First-principles data

HSE06+D3 predicts that SiPSe (Pnna) has an E_form of -0.31 eV/atom.

r2SCAN predicts that orthorhombic Ru₅NiZr₆ (Immm) has a mean Bader atomic volume of zirconium of 13.3 Å³, a mean Bader atomic volume of nickel of 17.1 Å³ and a mean Bader atomic volume of ruthenium of 21.9 Å³.

SOGGA predicts that monoclinic WZnSe₄ (C2/c) has a density of states N(E) averaged over approximately E_F ± 0.4 eV of 0.296 states/eV per atom.

HSE06 predicts that BaSc2S4 (Pnma) has an ion-clamped dielectric constant of 6.00, an optical index n of 2.45, a birefringence Δn of 0.086, an optical reflectivity at photon energies below E_g of 0.177 and an α_e of 23.9 Å³ per formula unit.

HSE06 predicts that brannerite-type copper metavanadate (C2/m) has a calculated smallest direct band-gap energy E_g,dir of 3.35 eV.

HSE06 predicts that Nb2MoPt (P4/mmm) has an E_form of -0.38 eV/atom.

LDA gives CsKBe2Br6 (Cm) (remark: doubtful: it relaxed to a cell whose proportions differ from the given one's by over 8%) an E_form of -1.63 eV/atom.

r2SCAN+rVV10 predicts that orthorhombic Bi₃AsS₆ (Cmc2₁) has a distance to the convex hull of 89 meV atom⁻¹, an E_coh per atom of 3.21 eV/atom, a crystallographic density D_x of 5.82 g/cm^3 and a ΔE_f with SOC of -0.196 eV/atom.

r2SCAN+rVV10 predicts that orthorhombic PuHg₃O₂F₆ (Cmmm) has a volume per atom of 15.2 A^3/atom.

r2SCAN with HSE06 band edges predicts that a Cd/AlSb(110) Schottky contact (remark: this method failed a lab check: a barrier's change between two contacts on one III–V crystal; this method failed a lab check: a barrier's change between two nitrides or other such compounds on Si or Ge) has an n-type SBH of 1.19 eV and a p-type SBH of 0.38 eV.

r2SCAN predicts that hexagonal Sn₂In₃AgCa₃ (P6̄2m) has a volume per atom of 26.2 A^3/atom.

r2SCAN gives In3Ga8 (Immm) a mean Bader atomic volume of indium of 25.5 Å³ and a mean Bader atomic volume of gallium of 19.8 Å³.

r2SCAN+rVV10 predicts that monoclinic C₁₂H₁₆N₄Na (C2/c) has a splitting between the top valence band and the next same-spin band of 0.00 eV.

r2SCAN with HSE06 band edges gives the O self-interstitial in tetragonal Zr₃SiO₈ (I4̄2m) a zero-phonon line (ZPL) for electron capture at q = +1 of 4.46 eV, a relaxation energy for electron capture in charge state +1 of 1.29 eV, an E_em (radiative e⁻ capture, initial charge +1) of 3.17 eV and an emission bandwidth at 300 K for electron capture by a center of charge +1 of 0.82 eV.

r2SCAN predicts that Tm2Co3Si5 (C2/c) has a shear modulus of 94.6 GPa, a modulus of elasticity of 236 GPa, a Poisson's ratio (μ) of 0.25, a crystallographic density D_x of 7.63 g/cm^3, a bulk modulus of 154 GPa and a universal anisotropic index of 0.14.

PBEsol predicts that Rb2HgSe2 (I4/mmm) has a softest optical mode frequency at q = 0 (negative if unstable) of 11.85 cm-1, an orientationally averaged electronic relative permittivity ε_r,∞ of 3.564, a direction-averaged lattice contribution to the thermal conductivity at 300 K of 1.039 W/m-K, a κ_L (⊥ c, 300 K) of 1.194 W/m-K, a lattice thermal conductivity κ_L along c at 300 K of 0.730 W/m-K and a κ_l,avg (300 K, no isotope scattering) of 1.041 W/m-K.

r2SCAN + spin-orbit coupling predicts that free carriers (electrons) in beta-cadmium orthotellurate has a max. power factor/τ (T = 300 K) of 2.0 ×10¹⁰ W/(m K² s), a max. power factor/τ (T = 600 K) of 5.6 ×10¹⁰ W/(m K² s) and a max. power factor/τ (T = 900 K) of 10 ×10¹⁰ W/(m K² s).

r2SCANh gives L10 iron platinum a volume per atom of 13.9 A^3/atom. Experiment gives it a volume of 13.80 Å³/atom (diffraction).

r2SCAN predicts that Ca3Ge (P21/m) has a volume per atom of 33.4 A^3/atom.

r2SCAN predicts that trigonal K₃Ni₃GeTa₃O₁₇ (P3m1) has a crystallographic density D_x of 6.63 g/cm^3, a formation energy with respect to competing phases of 69 meV atom⁻¹ and an E_coh per atom of 5.50 eV/atom.

r2SCAN+rVV10 gives a C15 YPt₂(110)/rhombohedral Ba₃W₂O₉(112̄3) stack a minimum distance across the interface d_min of 2.11 Å and an interface dipole barrier of 0.81 eV.

r2SCAN predicts that orthorhombic IrZr₃N (Cmcm) has an elastic modulus c44 of 69.2 GPa, an elastic modulus c55 of 111 GPa and an elastic modulus c66 of 112 GPa.

r2SCAN + spin-orbit coupling gives p-type conduction in rhombohedral BiAsSe₃ (R3m) (remark: The undoped crystal's own electrons and holes change the coefficient by 10 μV/K or more up to 10¹⁹ per cm³ at 600 K and up to 10²⁰ at 900 K, and the second set's often at heavier doping and lower temperature too. Those values, of which some even have their sign reversed, hang on the gap, and on giving electrons and holes the same relaxation time. r2SCAN usually makes a gap too narrow. HSE06 gives these bands a gap of 0.46 eV) a Seebeck coefficient (1e+19 cm⁻³ doping, 600 K) of 411 μV K⁻¹, a Seebeck coefficient (1e+20 cm⁻³ doping, 600 K) of 255 μV K⁻¹ and a Seebeck coefficient (1e+21 cm⁻³ doping, 600 K) of 93 μV K⁻¹.

HSE06 gives BiFe2InO6 (R3) a calculated bandgap of 2.79 eV.